Formula	Space group	Theory	Average volume per atom [Å³/atom]	experiment
NaLi3I4	Pm-3m	PBEsol	27.7	-
K2PtI6	Fm-3m	r2SCAN+rVV10	38.1	K2PtI6 (P4/mnc): volume = 37.90 Å³/atom (diffraction)
Cu2HfBr6	R-3	r2SCAN+rVV10	26.5	-
AlBaGeH	P3m1	PBEsol	20.7	volume = 21.32 Å³/atom (300 K, diffraction)